First-principles data

r²SCAN-L run on AlB2-type ScZn₂ finished: enthalpy of formation = -0.38 eV per atom
r²SCAN+D3(BJ) run on TiWS₂Te₂ [P3m1, No. 156] finished: enthalpy of formation = -0.76 eV per atom
r²SCAN run on Pd₂Cu₂H [Cmce, No. 64] finished: enthalpy of formation = -0.09 eV per atom
r²SCAN run on Li7TaO6 [R3] finished: enthalpy of formation = -2.38 eV per atom
PBEsol+D3(BJ) run on cadmium metagermanate [C2/c, No. 15] (remark: doubtful: it includes the strain energy of another functional's geometry) finished: enthalpy of formation = -1.49 eV per atom
r²SCAN run on Ti₂Cu₃ [I4/mmm, No. 139] (remark: doubtful: it includes the strain energy of another functional's geometry) finished: enthalpy of formation = -0.09 eV per atom [measured: formation enthalpy = -46.8 kJ/mol (calorimetry)]
HSE run on ordered Ta₀.₅Nb₀.₅W₃ [Imm2, No. 44] (remark: doubtful: it includes the strain energy of another functional's geometry) finished: enthalpy of formation = -0.08 eV per atom
MACE-MPA-0+D3(BJ) (machine-learned potential) run on InAlO₃ [R3c, No. 161] finished: enthalpy of formation = -2.48 eV per atom